{"compound": "Mg6Ga5Sn", "space_group": "Cmmm", "method": "r2SCAN", "per-atom electron population of the occupied Ga(4s) states": 1.5, "centroid of the occupied Ga 4s PDOS (EF = 0) [eV]": -6.00, "per-atom electron population of the occupied Ga(4p) states": 2.8, "centroid of the occupied Ga 4p PDOS (EF = 0) [eV]": -3.12, "per-atom electron population of the occupied Sn(5s) states": 1.6, "centroid of the occupied Sn 5s PDOS (EF = 0) [eV]": -7.38}
{"compound": "Ni3Si (trinickel silicide)", "space_group": "Pm-3m", "system": "under uniaxial strain of +1% in the [110] direction", "method": "HSE03", "atomic volume [Å3/atom]": 10.4}
{"compound": "Y6PdTe2", "space_group": "Pnma", "method": "r2SCAN+rVV10", "remark": "One compound that might be among its lowest competing phases, Y8Te3 (from the Materials Project, space group C2/m, with 44 atoms in its primitive cell), went uncalculated, so the energy above the hull may be too low", "E_hull [meV per atom]": 0.0}
{"compound": "La3AlCrSe7", "space_group": "P1", "method": "r2SCAN+rVV10", "gravimetric heat capacity at constant volume (298 K) [J/(g K)]": 0.271}
{"compound": "wolframite-type nickel molybdate", "measured": "Néel temperature 60 K", "method": "r2SCAN+U", "Néel temperature [K]": 39, "magnetic ordering temperature in the mean-field approximation [K]": 54, "Curie–Weiss temperature [K]": -25, "bandwidth of the spin-wave dispersion [meV]": 20, "maximum magnon propagation speed [km s⁻¹]": 7.7, "min. magnon speed [km s⁻¹]": 1.7}
{"compound": "CeTe2", "space_group": "Immm", "method": "r2SCAN+rVV10", "atomic volume [Å3/atom]": 32.3}
{"compound": "MgAl4SiP6", "space_group": "I2_12_12_1", "method": "r2SCAN", "total magnetic moment per atom [μB/atom]": 0.00}
{"compound": "CsGaCl3", "space_group": "Pm-3m", "system": "initial space group: Pm-3m", "method": "LDA", "ΔHf [eV atom⁻¹]": -1.59}
{"compound": "Ti3NiAl3Si2", "space_group": "P-62m", "method": "r2SCAN", "elastic stiffness constant C11 [GPa]": 238, "elastic stiffness constant C12 [GPa]": 95.7, "elastic stiffness constant C13 [GPa]": 105, "elastic stiffness constant C33 [GPa]": 194, "elastic stiffness constant C44 [GPa]": 114}
{"compound": "GaAsS4", "space_group": "I-4", "method": "r2SCAN+rVV10", "atomic volume [Å3/atom]": 23.3}
{"compound": "BaNiSb(0 0 1) surface", "space_group": "P2_13", "system": "13.6 Å thin film", "method": "HISS", "calculated bandgap [eV]": 0.00}
{"compound": "Hf6ZnSb2", "space_group": "P-62m", "method": "r2SCAN", "average QTAIM charge of Hf [e]": 0.92, "average QTAIM charge of Zn [e]": -1.78, "average QTAIM charge of Sb [e]": -1.86}
{"compound": "BaFCl", "space_group": "P4/nmm", "measured": "volume 23.56 Å³/atom (diffraction)", "method": "r2SCAN", "atomic volume [Å3/atom]": 23.4}
{"compound": "a-Sb27Ge8Se57Te8", "method": "r2SCAN+rVV10", "remark": "a learned potential made the glass; its conductivities tend to be high", "300 K min. thermal conductivity (Cahill-Pohl) [W/(m·K)]": 0.25, "high-temperature minimum thermal conductivity (Cahill model) [W/(m·K)]": 0.26, "longitudinal sound velocity [km s⁻¹]": 2.21, "transverse acoustic velocity [km s⁻¹]": 1.19}
{"compound": "La2S3 (lanthanum(III) sulfide)", "space_group": "Ia-3", "measured": "La2S3 (phase not stated): cohesive energy 683.6 kcal/mol, or 5.9288 eV per atom, density 4.91 g/cm³ (hexagonal)", "method": "r2SCAN+rVV10", "E_hull [meV per atom]": 73, "crystal binding energy relative to isolated atoms [eV atom⁻¹]": 6.00, "density ρ [g/cm³]": 4.13}
{"compound": "Ag2AlBSe4", "space_group": "I-4", "method": "r2SCAN+rVV10", "total magnetic moment per atom [μB/atom]": 0.00}